## intermetallic Ti2CuAg3 (space group P-6m2), -1.5% (11-20) biaxial strain
EAM (force field) results
minimum optical phonon frequency ω_min at the Γ point (imaginary modes negative): -39.48 1/cm

## intermetallic Y3Pd2Ga7 (space group Cmmm)
r2SCAN results
C_abs/V of a small sphere in water (400–700 nm): 20 μm²/μm³
C_abs/V of a small sphere in water (700–1350 nm): 4.1 μm²/μm³

## Cs2TeO2F4 (space group C2/m)
r2SCAN shifted to the HSE06 gap results
E_onset (direct absorption, α = 1/μm): 5.67 eV
calculated energy difference ΔE (absorption onset minus band gap): 0.51 eV
E_onset (direct absorption, α = 10/μm): 6.13 eV
α_dir(589 nm): 0.00 per μm
η_max of an ideal 0.5 μm thick solar cell (direct transitions only): 0.0 %

## Fr2TlInBr6 (francium thallium indium bromide) (space group Fm-3m)
HSE06 results
remark: without LO-TO splitting
highest phonon wavenumber at q = 0 (without LO–TO splitting): 169 1/cm

## La2AgInSe5 (lanthanum silver indium selenide) (space group Cmc21)
r2SCAN+rVV10 shifted to the HSE06 gap results
calculated energy difference ΔE (absorption onset minus band gap): 0.33 eV
E_onset (direct absorption, α = 10/μm): 2.53 eV
α_dir(589 nm): 3.2 per μm
η_max of an ideal 0.5 μm thick solar cell (direct transitions only): 21.6 %

## Mg2HfNb3N6 (magnesium hafnium niobium nitride) (space group C2/m)
r2SCAN results
C_abs/V of a small sphere in water (400–700 nm): 21 μm²/μm³
C_abs/V of a small sphere in water (700–1350 nm): 5.5 μm²/μm³

## RbPbAsO4 (space group P21/m)
r2SCAN results
calculated E_g: 3.91 eV

## glassy La0.42Ta0.31Ge0.27O1.945
r2SCAN+rVV10 results
remark: a learned potential made the glass
density ρ: 6.41 g cm⁻³

## Ag3SnP7 (silver tin phosphide) (space group P21/m), (010) face, AgSnP termination above Ag, from the bulk band edges
HSE06 results
CBM depth below vacuum: 3.62 eV

## PtBr4 (platinum bromide) (space group P2/c)
r2SCAN+rVV10 results
cell volume per atom: 27.5 Å³/atom

## Zr2TiNi4P4 (space group Pm)
r2SCAN results
single-crystal elastic constant C11: 266 GPa
single-crystal elastic constant C12: 111 GPa
single-crystal elastic constant C13: 107 GPa
single-crystal elastic constant C22: 277 GPa
single-crystal elastic constant C23: 114 GPa
single-crystal elastic constant C33: 301 GPa

## La2BiN (lanthanum bismuth nitride) (space group P4/nmm)
r2SCAN+rVV10 results
number of 5d electrons per lanthanum atom in filled states: 1.6
La 5d-band center vs. E_F (occupied states): -2.25 eV
number of 4f electrons per lanthanum atom in filled states: 0.2
La 4f-band center vs. E_F (occupied states): -1.72 eV
number of 6s electrons per bismuth atom in filled states: 1.6
Bi 6s-band center vs. E_F (occupied states): -10.04 eV

## Cs2TiBr2F4 (space group I4/mmm)
r2SCAN+rVV10 results
average Cs Bader charge: 0.90 e
average Ti Bader charge: 2.36 e
average Br Bader charge: -0.63 e
average F Bader charge: -0.73 e

## Rh3Pb2Se2 (space group R-3m)
r2SCAN results
number of 4p electrons per selenium atom in filled states: 4.3
Se 4p-band center vs. E_F (occupied states): -4.10 eV

## AgSn2GeSe4 (space group P2/m)
r2SCAN results
color coordinate L*: 79
a* coordinate in CIELAB color space: -1
CIELAB yellow-blue coordinate b*: 3
CIELAB chroma: 3

## TlSmSe2 (thallium samarium selenide) (space group R-3m)
r2SCAN+rVV10 shifted to the HSE06 gap results
static refractive index n(0): 2.76
electronic dielectric constant: 7.60
refractive index at a wavelength of 589 nm: 3.04
long-wavelength refractive-index anisotropy: 0.061
Δn(589 nm): 0.082
E_onset (direct absorption, α = 1/μm): 2.61 eV

## SrC2 (strontium carbide) (space group R-3m)
AFQMC on the volume (with the RPA's size correction) results
volume from auxiliary-field quantum Monte Carlo: 16.43 Å³/atom
AFQMC volume correction: -1.1 %
B_AFQMC: 53 GPa
observed: SrC2 (I4/mmm): volume 19.09 Å³/atom (diffraction)

## rhombohedral KIO3
B3LYP results
calculated E_g: 4.40 eV
observed: KIO3 (P1): optical gap 4.02 eV (single crystal, 298 K, optical absorption edge)

## Sr3CaIr2O9 (strontium calcium iridium oxide) (space group P21/c), (100) face, O termination above Sr, O, O, Ir, O and SrO
r2SCAN results
work function Φ: 4.04 eV

## MgAl2C2(10-11) (P-3m1) deposited on Bi2S3(100) (Pnma)
r2SCAN+rVV10 results
ideal work of separation: 0.58 J m⁻²
shortest distance across the interface: 2.27 Å

## NpPt6B2 (neptunium platinum boride) (space group P6/mmm)
r2SCAN results
number of 6d electrons per neptunium atom in filled states: 2.2
Np 6d-band center vs. E_F (occupied states): -3.65 eV
number of 5f electrons per neptunium atom in filled states: 4.1
Np 5f-band center vs. E_F (occupied states): -0.90 eV
number of 5d electrons per platinum atom in filled states: 8.9
Pt 5d-band center vs. E_F (occupied states): -3.87 eV

## rutile SnO2 (space group P42/mnm), In on Sn's site next to Zn on Sn's site
r2SCAN results
remark: the host may rearrange around In_Sn–Zn_Sn(-1)
(2-/-) charge transition level above the VBM: 0.49 eV

## Sr7CaPd2O12 (strontium calcium palladium oxide) (space group R32)
r2SCAN results
remark: signs depend on the cell's orientation
r11 Pockels coefficient: -0.51 pm/V
r41 Pockels coefficient: 0.22 pm/V

## rock-salt YN (space group Fm-3m)
r2SCAN results
slope of E_g(T) at room temperature from lattice expansion alone: 0.04 meV/K
thermal-expansion term of the zero-point band-gap renormalisation: 9 meV
thermal expansion contribution to the band gap renormalization at room temperature (including zero-point expansion): 17 meV